First-principles data

monoclinic YAu₉Zn₃ (C2/m)
functional: r2SCAN meta-GGA
interband imaginary permittivity ε″ at 0.5 eV: 116
interband imaginary permittivity ε″ at 0.75 eV: 74
interband imaginary permittivity ε″ at 1 eV: 47
interband imaginary permittivity ε″ at 1.25 eV: 33
interband imaginary permittivity ε″ at 1.5 eV: 24
interband imaginary permittivity ε″ at 2 eV: 12

tetragonal Ni₅SbSe₂ (I4/mmm)
functional: r2SCAN+rVV10
reflectance at 450 nm: 45 %
reflectance at 550 nm: 61 %
reflectance at 633 nm: 61 %
reflectance at 650 nm: 60 %

cubic CeMn₃Cr₄O₁₂ (Im3̄)
functional: r2SCAN+U
incompressibility: 219 GPa

La2CoTi3O10 (I-4m2)
functional: HSE06 hybrid DFT
electronic part of the relative permittivity (ε_el): 4.85
optical index n: 2.20
birefringence Δn: 0.042
reflectivity below the band gap: 0.141
α_el: 26.6 Å³ per formula unit

monoclinic RbCrV₂O₇ (P2/c), at T = 300 K
functional: r2SCAN+U
median v_g of heat-carrying phonons along the κ_max direction: 2.1 km/s
median lifetime of heat-carrying phonons along the direction of highest thermal conductivity: 4.8 ps

La6AsS5 (C2/m)
functional: r2SCAN+rVV10
5d-projected local density of states at the Fermi level per eV per lanthanum atom: 0.69
4f-projected local density of states at the Fermi level per eV per lanthanum atom: 0.16
4s-projected local density of states at the Fermi level per eV per arsenic atom: 0.001
4p-projected local density of states at the Fermi level per eV per arsenic atom: 0.10
3p-projected local density of states at the Fermi level per eV per sulfur atom: 0.055

orthorhombic Pd₄BiAs₃ (Imm2)
functional: r2SCAN meta-GGA
4d-projected local density of states at the Fermi level per eV per palladium atom: 0.29
6s-projected local density of states at the Fermi level per eV per bismuth atom: 0.029
6p-projected local density of states at the Fermi level per eV per bismuth atom: 0.32
4s-projected local density of states at the Fermi level per eV per arsenic atom: 0.075
4p-projected local density of states at the Fermi level per eV per arsenic atom: 0.48

monoclinic YAuGeTe₃ (P2₁/m)
functional: HSE06 hybrid DFT
theoretical E_gap: 0.89 eV

Sr2MgAl2In (Cm)
functional: HSE06 hybrid DFT
theoretical E_gap: 0.00 eV

Sr2ZnTe2F2 (P-4m2), holes
functional: HSE06 + SOC
largest ratio of power factor to scattering time at room temperature with a thermopower of at least 100 μV/K in magnitude: 27 ×10¹⁰ W/(m K² s)

rhombohedral BaCo₂(PO₄)₂ (R3̄), at T = 300 K
functional: r2SCAN+U
frequency at 50% cumulative lattice thermal conductivity for 100 nm grains: 86 cm-1
frequency at 90% cumulative lattice thermal conductivity for 100 nm grains: 244 cm-1

monoclinic C₂H₃CuN₄ (P2₁/c), conduction electrons
functional: HSE06 + SOC
peak thermoelectric power factor per relaxation time at room temperature: 9.5 ×10¹⁰ W/(m K² s)
peak thermoelectric power factor per relaxation time at 600 K: 18 ×10¹⁰ W/(m K² s)
peak thermoelectric power factor per relaxation time at 900 K: 25 ×10¹⁰ W/(m K² s)

trigonal InCdGaF₆ (P312), biaxially strained by +2.4% in the (0001) plane
functional: r2SCAN meta-GGA
a: 5.742 angstrom
lattice constant c: 5.396 angstrom
D_calc: 4.429 g/cm^3
average nearest-neighbor distance ⟨d_NN⟩: 2.043 angstrom
d_min(Ga–first shell): 1.912 angstrom
largest Ga–ligand distance in the first coordination shell: 1.912 angstrom

rhombohedral YNi₂SbO₆ (R3)
functional: r2SCAN+U
N_v at room temperature: 1.3e+21 cm^-3
energy separation to the next valence band of the same spin: 0.00 eV
energy separation between the spin-up and spin-down valence-band maxima: 0.09 eV

orthorhombic AgNCO (Cmcm)
functional: evGW0@r2SCAN
theoretical E_gap: 3.86 eV
expt.: optical gap = 4.0 eV (optical)

orthorhombic Mg₂HgS₃ (Fdd2)
functional: r2SCAN meta-GGA
remark: signs depend on the cell's orientation
electronic contribution to the electro-optic coefficient r13: -2.06 pm/V
electronic contribution to the electro-optic coefficient r23: 2.11 pm/V
electronic contribution to the electro-optic coefficient r51: -2.07 pm/V
electronic contribution to the electro-optic coefficient r42: 2.10 pm/V
electronic contribution to the electro-optic coefficient r33: -0.15 pm/V

tetragonal ordered W₀.₅Mo₀.₅Al (P4mm), (110) surface plane, film thickness 11.4 Å
functional: HSE06 hybrid DFT
work function Φ: 4.65 eV

wurtzite gallium nitride, O atom occupying a N lattice site adjacent to a Fe atom occupying a Ga lattice site
functional: HSE06 hybrid DFT
complex binding energy ((Fe_{Ga}–O_{N})[+1] formed from Fe_{Ga}[0] + O_{N}[+1], > 0 is attractive): 0.09 eV
complex binding energy ((Fe_{Ga}–O_{N})[0] formed from Fe_{Ga}[-1] + O_{N}[+1], > 0 is attractive): 0.91 eV

monoclinic Ti₂Nb₈Mo (C2/m)
functional: r2SCAN meta-GGA
electron occupation of the 3d subshell per titanium atom: 2.8
Ti 3d-band center vs. E_F (occupied states): -1.24 eV
electron occupation of the 4d subshell per niobium atom: 4.3
Nb 4d-band center vs. E_F (occupied states): -1.72 eV
electron occupation of the 4d subshell per molybdenum atom: 5.3
Mo 4d-band center vs. E_F (occupied states): -1.94 eV

orthorhombic Y₃SbO₇ (Cmcm)
functional: r2SCAN meta-GGA
theoretical E_gap: 3.84 eV

monoclinic NiTlSe (C2/m)
functional: HISS
D(E) averaged from about 0.2 eV below to about 0.2 eV above E_F: 0.115 states/eV per atom

monoclinic Y₃ONS₂ (C2/m), N monovacancy, at the allowed chemical potentials that minimize its formation energy
functional: r2SCAN with HSE06 band edges
remark: further charges may be stable
E_form (E_F at midgap): 0.00 eV

orthorhombic CaZn₂O₃ (Immm), with the lattice vectors of SrZn₂O₃
functional: MGGAC
theoretical E_gap: 1.74 eV

orthorhombic NpO₂Cl₂ (Pnma)
functional: HSE06 hybrid DFT
theoretical E_gap: 2.70 eV

cubic TiMnCoSi (F4̄3m)
functional: r2SCAN meta-GGA
shear elastic modulus: 154 GPa
Young's modulus: 381 GPa
lateral contraction ratio ν: 0.23
D_calc: 6.89 g/cm^3
inverse volume compressibility: 239 GPa
elastic anisotropy (universal index): 0.01

SrCa2Cu (Cmcm)
functional: r2SCAN meta-GGA
elastic tensor component C44: 0.4 GPa
elastic tensor component C55: 13.5 GPa
elastic tensor component C66: 11.0 GPa

monoclinic K₃TlIn₂Br₆ (C2/m)
functional: r2SCAN+rVV10
electron occupation of the 3p subshell per potassium atom: 6.0
centroid of the occupied K 3p PDOS (E_VBM = 0): -12.76 eV
electron occupation of the 6s subshell per thallium atom: 2.0
centroid of the occupied Tl 6s PDOS (E_VBM = 0): -3.85 eV
electron occupation of the 6p subshell per thallium atom: 0.8
electron occupation of the 5s subshell per indium atom: 1.9

CaLa14Al (P4/mmm)
functional: r2SCAN meta-GGA
fractional change in magnetic moment per fractional change in volume: 3.91
inverse volume compressibility: 22.7 GPa

RbAgBrF (P-6m2)
functional: HSE06 hybrid DFT
theoretical E_gap: 2.80 eV

monoclinic BaSbP (P2₁/m)
functional: r2SCAN+rVV10
volume-normalized absorption cross section of a small nanosphere in water (400–700 nm): 18 μm²/μm³
volume-normalized absorption cross section of a small nanosphere in water (700–1350 nm): 3.3 μm²/μm³

LaPtAuSn2 (P4/nmm)
functional: r2SCAN meta-GGA
5d-projected local density of states at the Fermi level per eV per lanthanum atom: 0.53
4f-projected local density of states at the Fermi level per eV per lanthanum atom: 0.12
5d-projected local density of states at the Fermi level per eV per platinum atom: 0.16
5d-projected local density of states at the Fermi level per eV per gold atom: 0.077
5s-projected local density of states at the Fermi level per eV per tin atom: 0.039
5p-projected local density of states at the Fermi level per eV per tin atom: 0.29

Sr2InTaO6 (P21/c)
functional: HSE06 hybrid DFT
theoretical E_gap: 5.87 eV
expt.: band gap = 3.84 eV (powder, diffuse reflectance)